a dielectric-dependent hybrid with spin–orbit coupling gives a β-Al1.25In0.5Ga0.25O3/β-Al0.25In0.25Ga1.5O3 heterostructure, pseudomorphic on β-Al1.25In0.5Ga0.25O3(010) an electron barrier from the first layer into the second of -0.413 eV, a calculated first layer's gap of 5.591 eV and a calculated second layer's gap of 4.979 eV.

r²SCAN predicts that RhCu3Al4 intermetallic (space group P4/mmm, #123) (remark: without LO-TO splitting) has a highest zone-center phonon frequency of 369 cm-1.

r2SCAN+rVV10 gives amorphous Ge29Si13Te42Se16 (remark: a learned potential made the glass) a density of 4.76 g/cm³.

r²SCAN predicts that CaCo2P2 (space group I4/mmm) has a rms displacement along one axis at 0 K (Ca) of 0.046 Å, a rms displacement along one axis at 0 K (Co) of 0.039 Å and a rms displacement along one axis at 0 K (P) of 0.045 Å.

r²SCAN predicts that MoMnFe (space group Imma) has a site moments (Mo) of -0.09 μB and a site moments (Fe) of 1.63 μB.

r²SCAN gives FeCo6Ga5 intermetallic (space group Cmmm, #65) a highest phonon frequency of 291 cm-1, a mean phonon frequency of 199 cm-1, a Debye temperature of the mean phonon frequency of 382 K, a widest phonon gap of 0 cm-1, a zero point energy of 37.1 meV/atom and an isochoric specific heat at 298 K of 0.364 J/(g K).

rev-vdW-DF2 gives VPd5 intermetallic (space group Cmmm, #65) a net magnetic moment of 0.13 μB/atom.

r2SCAN+U and PBEsol+U gives the neodymium uranium sulfide Nd2US5 (space group Pnma, #62) a strongest infrared line of 180 cm-1, a strongest infrared line's intensity of 707 km/mol, a total infrared intensity of 4438 km/mol and a highest polar longitudinal frequency of 337 cm-1.

r²SCAN predicts that Y4AlBi (space group F-43m) has a magnetisation of 0.045 T and a spin polarisation at Fermi level of -37 %.

r²SCAN gives K2Be(C2O4)2 (space group Pnma) (at 300 K) a frequency below which heat is carried (50%) of 45 cm-1 and a frequency below which heat is carried (90%) of 93 cm-1.

HSE06 gives a (101)-oriented surface of SrMnO(BO3) (space group Pnma, #62) (terminated by O (out of SrO3), with B, SrO2 (out of SrO3) and Sr beneath, from the bulk band edges) a surface electron affinity of 1.83 eV.

PBEsol gives the strontium magnesium oxide SrMgO2 (space group I4_1/amd, #141) a mean electronic relative permittivity of 3.796, a long-wavelength refractive index (mean over directions) of 1.948 and a birefringence (extraordinary less ordinary index) of -0.054.

r²SCAN predicts that Na2LiPS4 (space group I-42m, #121) has a distance to the next valence band of 0.00 eV.

r²SCAN gives Ba(NH3)(BH4)2 (space group Pnma, #62) a bulk modulus of 17 GPa.

r²SCAN gives the calcium platinum hydride Ca2PtH4 (space group Pmmn, #59) a gap slope with pressure of -9.1 meV/GPa, a calculated gap slope with log volume of 0.45 eV, a calculated least direct gap slope with log volume of 0.59 eV and a hydrostatic bulk modulus of 49.0 GPa.

r2SCAN+rVV10, against HSE06's band edges predicts that the N_O defect in strontium scandium gallium oxide Sr2ScGaO5 (space group Ima2, #46) has a defect's deepest level, from the nearer band edge of 1.55 eV, a defect's donor level, below the conduction-band bottom of 3.84 eV, a defect's acceptor level, above the valence-band top of 1.55 eV, a defect's classical barrier to capture of 0.95 eV and a peak energy of the acceptor's emission of 1.96 eV.

r2SCAN+rVV10 gives cubic SrO (100) on a cubic MgS (100) substrate a work of separation of 1.11 J/m², a shortest distance across of 2.40 Å and an interface dipole of -3.13 eV.

r2SCAN and r2SCAN+rVV10 gives Sn3WO6 (space group C2/c) an electronic permittivity of 5.68, an ionic permittivity of 22.3, a refractive index of 2.38, a birefringence of 0.147, a reflectance below the gap of 0.167 and an electronic polarisability of 23.6 Å³ per formula unit.

PET-OMat-S (machine-learned potential) predicts that BGa2As2Sb (space group P3m1, #156) has a lowest optical phonon at the zone centre (negative if imaginary) of 52.63 cm⁻¹, a mean lattice thermal conductivity at 300 K of 29.24 W/(m K), a lattice thermal conductivity across the c axis at 300 K of 32.46 W/(m K), a lattice thermal conductivity along the c axis at 300 K of 22.81 W/(m K) and a mean lattice thermal conductivity at 300 K with a single isotope of each element of 30.06 W/(m K).

r2SCAN+rVV10 gives TeBr2 (space group P1, #1) a mean Bader charge (Te) of 0.76 e and a mean Bader charge (Br) of -0.38 e.

HSE06 with spin–orbit coupling gives p-type transport in manganese phosphide MnP4 (space group Cc, #9) a highest power factor over relaxation time (600 K) of 20 ×10¹⁰ W/(m K² s) and a highest power factor over relaxation time (900 K) of 32 ×10¹⁰ W/(m K² s).

r²SCAN gives SrAlSiH (space group P3m1) (remark: signs depend on the cell's orientation) a piezoelectric stress coefficient (e15) of 0.07 C/m², a piezoelectric stress coefficient (e22) of 0.30 C/m², a piezoelectric stress coefficient (e31) of -0.13 C/m² and a piezoelectric stress coefficient (e33) of -0.62 C/m².

r²SCAN gives Y2IrPtAl4 intermetallic (space group Amm2, #38) a nearest neighbours (Ir–Al) of 2.54 Å, a nearest neighbours (Pt–Al) of 2.55 Å, a nearest neighbours (Y–Ir) of 2.88 Å and a nearest neighbours (Y–Pt) of 2.90 Å.

r2SCAN+U predicts that the cobalt aluminum oxide CoAl2O4 (space group Fd-3m, #227) has a mean on site force constant (Co) of 229 N/m, a mean on site force constant (Al) of 326 N/m and a mean on site force constant (O) of 277 N/m.

r²SCAN predicts that cubic BaZrO3 (space group Pm-3m) (-3% biaxial strain in the (110) plane) has a mean electron effective mass of 0.49 m_e.

r2SCAN+U gives a (111)-oriented β-MnTe2O5 surface a surface energy of 0.41 J/m2.

r²SCAN predicts that the niobium iron arsenide NbFeAs (space group Pnma, #62) has a plasma frequency of 2.06 eV, a rms Fermi velocity of 2.11 ×10⁵ m/s, a resistivity times mean free path of 26.3 ×10⁻¹⁶ Ω m², a lowest plasma frequency of 1.57 eV, a highest plasma frequency of 2.60 eV and a resistivity times mean free path along best axis of 17.8 ×10⁻¹⁶ Ω m².

CAM-B3LYP predicts that Li2ZnSi (space group F-43m) has a volume of 13.5 Å³/atom. Experiment gives Li2ZnSi (P-3m1) a volume of 16.06 Å³/atom (diffraction).

r2SCAN with HSE06 band edges predicts that the H_i defect in wurtz-kesterite Li2ZnSnSe4 (remark: further charges may be stable) has a transition level above valence band (+1/-1) of 1.67 eV and a transition level below conduction band (+1/-1) of 0.90 eV.

r2SCAN+rVV10 gives cubic LaBi (100) on a cubic TaN (100) substrate a work of separation of 1.12 J/m², a shortest distance across of 2.77 Å and a contact potential of 0.643 eV.

a dielectric-dependent hybrid with spin–orbit coupling gives KSbO3/KTa0.5Sb0.5O3 on SrTiO3(001) a hole barrier from the first layer into the second of 0.192 eV, a calculated first layer's gap of 1.436 eV and a calculated second layer's gap of 5.484 eV.

r2SCAN+rVV10 gives the barium antimonide Ba3Sb (space group Pnma, #62) a cohesive energy of 3.17 eV/atom, a density of 4.57 g/cm³ and a formation energy with spin-orbit coupling of -0.803 eV/atom.